Values from experiment

compound & method & volume of the conventional unit cell \\
\hline
Sc2Re3Si4 (Zr5Si4 type, P41212, 36 atoms per cell) & experiment & 541.5 Å³, or 15.04 Å³ per atom \\
B4C (hR15, R-3m, hexagonal axes, Z = 9) & experiment & 330.9 Å³, or 7.35 Å³ per atom \\
EuGeAu (Imm2, Z = 4, diffraction) & experiment & 267.3 Å³, or 22.27 Å³ per atom \\
Mg3Al2(SiO4)3 (Ia-3d, Z = 8, 298 K, X-ray powder diffraction at 25 °C) & experiment & 1505 Å³, or 9.40 Å³ per atom \\
BaSiN2 (Cmce, 32 atoms per cell, 150 K, diffraction) & experiment & 483 Å³, or 15.09 Å³ per atom \\
C4SO2 (Pca21, 56 atoms per cell, diffraction) & experiment & 821.5 Å³, or 14.67 Å³ per atom \\
NiGa2S4 (trigonal layered, P-3m1, Z = 1, diffraction) & experiment & 136.4 Å³, or 19.49 Å³ per atom \\
NaBr (rock salt, Fm-3m, Z = 4) & experiment & 213.1 Å³, or 26.64 Å³ per atom \\